## SrCO3 (R3m, rhombohedral), +2% [1-100] uniaxial strain
PBEsol results
remark: without LO-TO splitting
highest Γ-point phonon frequency: 1427 cm^-1
lab value: unstrained SrCO3 (Pnma): highest zone-centre phonon = 1546 cm⁻¹ (298 K, Raman spectroscopy)

## CrH16C8O2Br2 (P-1, triclinic)
r2SCAN+rVV10 results
remark: without LO-TO splitting
highest Γ-point phonon frequency: 3127 cm^-1